Computed values

[DFT-r2SCAN] orthorhombic intermetallic Ni2Ir (Cmcm): magnetic ordering (Curie) temperature = 408 K, mean-field estimate of the ordering temperature = 570 K, Curie–Weiss temperature = 551 K, bandwidth of the spin-wave dispersion = 876 meV
[r2SCAN+SOC] cubic K3AlF6, valence-band holes (remark: The holes are so heavy that they may hop rather than move in bands, which the calculation assumes): maximum power factor divided by relaxation time at room temperature = 18 ×10¹⁰ W/(m K² s), maximum power factor divided by relaxation time at 600 K = 17 ×10¹⁰ W/(m K² s), maximum power factor divided by relaxation time at 900 K = 14 ×10¹⁰ W/(m K² s)
[DFT-r2SCAN] trigonal Li2ZrF6, absolute temperature 300 K: a-axis phonon thermal conductivity κph = 3.3 W m⁻¹ K⁻¹, lattice thermal conductivity along [010] = 3.3 W m⁻¹ K⁻¹, LTC along the c-axis = 4.2 W m⁻¹ K⁻¹
[DFT-HSE06] Sb-doped PtGe2(100)/Ge(001) interface (Sb on Ge site), 1.55 x 10^14 cm^-2 (remark: the Fermi level reaches a band edge; a coarse k-mesh; a lone dopant may differ; an idealized interface; the same calculation in r2SCAN failed its lab check): change in the conduction-band Schottky barrier with dopant segregation (doped − undoped) = -0.18 eV
[DFT-r2SCAN] Zn2Te3O8 (C2/c): specific heat at constant volume at 298 K = 0.397 J g⁻¹ K⁻¹
[r2SCAN+rVV10] monoclinic Ta2PtSe4S2 (C2/m): energy cost of exfoliation per unit area (ΔE_exf) = 23.0 meV/Å², energy of exfoliation = 80 meV/atom, N(EF) of the monolayer = 0.14 per eV per atom, single-layer band overlap = 0.63 eV, work function W of the 2D sheet = 5.33 eV
[mBEEF] orthorhombic La6GePb2 (Amm2): theoretical band gap = 0.00 eV
[DFT-r2SCAN] tetragonal intermetallic La2Cu3AgSn4 (P-4m2): volume-normalized absorption cross section of a small nanosphere in water (400–700 nm) = 16 μm²/μm³, volume-normalized absorption cross section of a small nanosphere in water (700–1350 nm) = 6.8 μm²/μm³
[r2SCAN with HSE06 band edges] wollastonite-2M (CaSiO3), O interstitial (O_{i}): (-/2-) double acceptor level above the valence band = 3.60 eV, (-/2-) double acceptor level below the conduction band = 3.11 eV
[DD-r2SCANH with spin-orbit coupling] orthorhombic CuCdGaS3 (copper cadmium gallium sulfide) (C222_1): offset of the lowest direct gap above the band gap computed with DD-r²SCANH = 0.00 eV
[r2SCAN+rVV10] PbSe (Cm), at 300 K: κL = 0.83 W m⁻¹ K⁻¹, lattice thermal conductivity κl in the absence of isotopic disorder = 0.83 W m⁻¹ K⁻¹, κL at 100 nm grain size = 0.68 W m⁻¹ K⁻¹, lattice thermal diffusivity αL = 0.60 mm²/s, CV = 1.37 MJ/(m³ K), heat-capacity-weighted phonon–phonon linewidth in per cent of frequency = 3.2; vs lab value: PbSe (cubic, Fm-3m): thermal conductivity = 1.7 W/(m K) (single crystal, 300 K)
[r2SCAN+rVV10] orthorhombic BaPdS2 (barium palladium sulfide) (Cmcm): elastic constant C11 = 87.9 GPa, elastic constant C12 = 34.2 GPa, elastic constant C13 = 24.0 GPa, elastic constant C22 = 94.2 GPa, elastic constant C23 = 27.1 GPa, elastic constant C33 = 87.2 GPa
[r2SCAN+rVV10] triclinic C18H16ClN2OP (P-1): atomic volume = 10.3 A^3/atom
[DFT-r2SCAN] Zr2AsP (R3m): real part of the relative permittivity at 633 nm = 6.5, optical dielectric constant (imaginary part, 633 nm) = 22
[DFT-HSE06] CuCrVS4 (Imma): theoretical band gap = 0.00 eV
[optB88-vdW] tetragonal InGa2AlSb4 (indium gallium aluminum antimonide) (P-42m): elastic modulus C44 = 29.30 GPa, Poisson's ratio from the Hill-averaged bulk and shear moduli = 0.265, empirical Vickers hardness estimate = 3.534 GPa, longitudinal sound velocity vl (polycrystalline) = 3.834 km s⁻¹, shear sound speed (polycrystalline) = 2.167 km s⁻¹, Debye temperature from elastic wave velocities = 226.0 K
[r2SCAN+U] Cs3Mn3V4O16 (P-1): modulus of elasticity in shear = 20.7 GPa, E = 52.5 GPa, negative ratio of transverse to axial strain = 0.27, ρ = 3.89 g cm⁻³, hydrostatic bulk modulus = 34.7 GPa, universal anisotropy = 1.4
[r2SCAN+rVV10] Cu (Fm-3m), no spin: atomic volume = 11.3 A^3/atom; vs lab value: Cu (Fm-3m): volume = 11.83 Å³/atom (diffraction)
[DFT-r2SCAN] tetragonal La2MgIr4Ge3 (lanthanum magnesium iridium germanide) (P-4m2): interband contribution to ε2 at 3 eV = 15, interband contribution to ε2 at 5 eV = 8.8
[DFT-HSE06] trigonal Rb2LiIrH6 (rubidium lithium iridium hydride) (P-3m1), (11-20) facet, slab thickness = 11.8 Å: theoretical band gap = 3.38 eV
[DD-r2SCANH] B3 BeSe, -1.5% (001) biaxial strain: theoretical smallest valence-to-conduction band gap at the same k-point = 6.042 eV; vs lab value: unstrained BeSe (zincblende, F-43m): smallest direct gap = 5.5 eV (direct gap at zone centre)
[RPA+ on r2SCAN's orbitals] TiO2 (titanium oxide), Na hopping between interstitial positions, rutile, q=+1 (remark: this method missed its lab check): [0 0 1] migration barrier = 0.11 eV
[DFT-r2SCAN] VCo2Zn (Fm-3m): largest local moment = 1.35 μ_B, magnetization = 0.00 T, magnitude of the spin polarization at the Fermi level = 0.00 %
[rVV10] monoclinic Mg2VI6 (magnesium vanadium iodide) (C2/m), nanosheet, 2 layers thick: surface EA = 3.52 eV
[HISS] rhombohedral intermetallic Au2Sn3(10-11) slab (R-3c), slab thickness = 11.7 Å: theoretical band gap = 0.00 eV
[DFT-r2SCAN] tetragonal Y2ScMgO (yttrium scandium magnesium oxide) (P4/mmm), (110) facet, top layer ScMgO, then 2 Y and, on the other side, top layer 2 Y, then ScMgO: average surface energy of the two slab faces = 1.27 J/m^2, mean direction-averaged surface stress (tensile positive) = 1.7 N/m
[r2SCAN+SOC] CsCl-type CsBr, valence-band holes: Seebeck coefficient α for a doping density of 1e+18/cm³ at 600 K = 783 μV/K, Seebeck coefficient α for a doping density of 1e+19/cm³ at 600 K = 585 μV/K, Seebeck coefficient α for a doping density of 1e+20/cm³ at 600 K = 389 μV/K, Seebeck coefficient α for a doping density of 1e+21/cm³ at 600 K = 214 μV/K
[r2SCAN+rVV10] monoclinic SrCaN (strontium calcium nitride) (C2/m): bulk modulus B0 = 32 GPa
[DFT-r2SCAN] AlGeSe (R-3m): net magnetic moment μ = 0.00 Bohr magnetons per atom
[DFT-r2SCAN] spinel LiNi2O4: ρ = 4.87 g cm⁻³, decomposition energy (negative if stable) = 20 meV/atom, cohesive energy (E_coh) = 4.50 eV atom⁻¹, N(EF) = 0.47 per eV per atom
[PBE0] cubic Y2O3 (Ia-3), F–Hf defect pair (F_{O}–Hf_{Y}): binding energy (F_{O}^{+} + Hf_{Y}^{+} ⇌ (F_{O}-Hf_{Y})^{2+}, > 0 is attractive) = -0.42 eV, binding energy (F_{O}^{-} + Hf_{Y}^{+} ⇌ (F_{O}-Hf_{Y})^{0}, > 0 is attractive) = 0.44 eV, binding energy (F_{O}^{-} + Hf_{Y}^{0} ⇌ (F_{O}-Hf_{Y})^{-}, > 0 is attractive) = 0.22 eV, binding energy (F_{O}^{-} + Hf_{Y}^{-} ⇌ (F_{O}-Hf_{Y})^{2-}, > 0 is attractive) = 0.15 eV
[r2SCAN+U+rVV10] monoclinic CrO(AsO4) (P2_1/c): electron effective mass for density of states calculations = 6.7 m_0, conduction band effective density of states Nc at room temperature = 4.4e+20 cm^-3, separation between the lowest conduction band and the next one of the same spin = 0.00 eV, spin splitting between the conduction band edges = 0.78 eV, effective mass (holes) = 6.3 m_0, density-of-states mass md* for holes = 6.2 m_0